digadolinium carbide (space group R3̄m) by PBEsol+SOC → total magnetic moment per atom 5.06 μ_B/atom; vs experimental value: saturation moment per atom 5.2 μB (anti-CdCl2-type layered rhombohedral, single crystal, 2 K, vibrating sample magnetometry)
La3CuGeSe7 (space group P63), at 300 K by r²SCAN+rVV10 → lattice component of thermal conductivity (κl) 1.8 W m⁻¹ K⁻¹, isotopically pure κph 1.8 W m⁻¹ K⁻¹, phonon thermal conductivity κph in grains of size 100 nm 1.2 W m⁻¹ K⁻¹, phononic thermal diffusivity 1.1 mm²/s, CV 1.56 MJ/(m³ K), anharmonic linewidth/frequency (heat-capacity-weighted, %) 2.0
Cd3BeTe4 (space group P-43m), Li on Be's site, in the growth that favours it most by r²SCAN+rVV10 with HSE06 band edges → formation energy in the +1 charge state with the Fermi level at the valence band maximum 1.31 eV, formation energy in the 0 charge state with the Fermi level at the valence band maximum 0.70 eV, formation energy in the -1 charge state with the Fermi level at the valence band maximum 0.83 eV
Bi₂MoO₆ (space group Aea2) by HSE06 → theoretical band-gap energy 3.51 eV; vs experimental value: Bi2MoO6 (Pca21): optical gap 2.77 eV (indirect-gap Tauc analysis, UV-Vis DRS Tauc plot)
Ba3SrBiO6 (space group R-3), at 300 K by r²SCAN → lattice contribution to the thermal conductivity along a within one grain of size 100 nm 1.0 W m⁻¹ K⁻¹, lattice thermal conductivity along the b axis within a single 100 nm grain 1.0 W m⁻¹ K⁻¹, intragrain lattice thermal conductivity along c for a grain size of 100 nm 1.3 W m⁻¹ K⁻¹
Ba₂Au₆ZnSn (space group C2/m) by r²SCAN → electric field gradient (EFG) Vzz at barium nuclei 2.27 ×10²¹ V/m², (Vxx − Vyy)/Vzz at the Ba site 0.34, abs(CQ) for Ba 12.9 MHz, frequency of the uppermost Ba NQR line 6.60 MHz, electric field gradient (EFG) Vzz at zinc nuclei -5.53 ×10²¹ V/m², (Vxx − Vyy)/Vzz at the Zn site 0.81
ScMo₂Fe₉ (space group R3̄m) by r²SCAN → abs(CQ) for Mo 2.23 MHz, frequency of the uppermost Mo NQR line 0.670 MHz
BaAg₂AuZn (space group I4mm) by HISS → theoretical band-gap energy 0.00 eV
NaBeSb (space group P6₃/mmc), holes by r²SCAN + spin-orbit coupling (remark: The undoped crystal's own electrons and holes change the coefficient by 10 μV/K or more up to 10¹⁸ per cm³ at 900 K, and the second set's often at heavier doping and lower temperature too. Those values hang on the gap, and on giving electrons and holes the same relaxation time. r2SCAN usually makes a gap too narrow. HSE06 gives these bands a gap of 1.27 eV) → Seebeck coefficient α for a doping density of 1e+18/cm³ at 900 K 520 μV K⁻¹, Seebeck coefficient α for a doping density of 1e+19/cm³ at 900 K 385 μV K⁻¹, Seebeck coefficient α for a doping density of 1e+20/cm³ at 900 K 202 μV K⁻¹, Seebeck coefficient α for a doping density of 1e+21/cm³ at 900 K 90 μV K⁻¹
HgGeF₆ (space group R3̄) by vdW-DF2 → min. optical phonon freq. at Γ (imag. as negative) 95.81 cm^-1
Ba₂Zn₃Al₄Ge (space group P4̄m2) by r²SCAN → average QTAIM charge of Ba 1.17 e, average QTAIM charge of Zn -0.96 e, average QTAIM charge of Al 0.52 e, average QTAIM charge of Ge -1.56 e
CaLa₂PdO₆ (space group P2₁/c), 300 K by r²SCAN → a-axis phonon thermal conductivity κph 3.4 W m⁻¹ K⁻¹, b-axis lattice thermal conductivity 3.0 W m⁻¹ K⁻¹, LTC along the c-axis 3.3 W m⁻¹ K⁻¹
SrMg₄Sn₂ (space group P4₂/mnm) by Meep, on r²SCAN+rVV10 → wire-grid extinction ratio (ER) at λ = 193 nm 4.0 dB, transmittance of the wire-grid polariser at a wavelength of 193 nm 25 %
marcasite ruthenium diphosphide by r²SCAN → elastic constant C44 103 GPa, elastic constant C55 197 GPa, elastic constant C66 177 GPa
ZnAsP (space group C2), using the HgAsP cell parameters by HSE06 (remark: doubtful) → density of states within about 0.2 eV of the Fermi energy 0.248 states/eV per atom
YNi₂GeSi (space group I4mm) by r²SCAN → Y 4d partial density of states at the Fermi level per eV per Y atom 0.68, Ni 3d partial density of states at the Fermi level per eV per Ni atom 0.75, Ge 4s partial density of states at the Fermi level per eV per Ge atom 0.036, Ge 4p partial density of states at the Fermi level per eV per Ge atom 0.34, Si 3p partial density of states at the Fermi level per eV per Si atom 0.30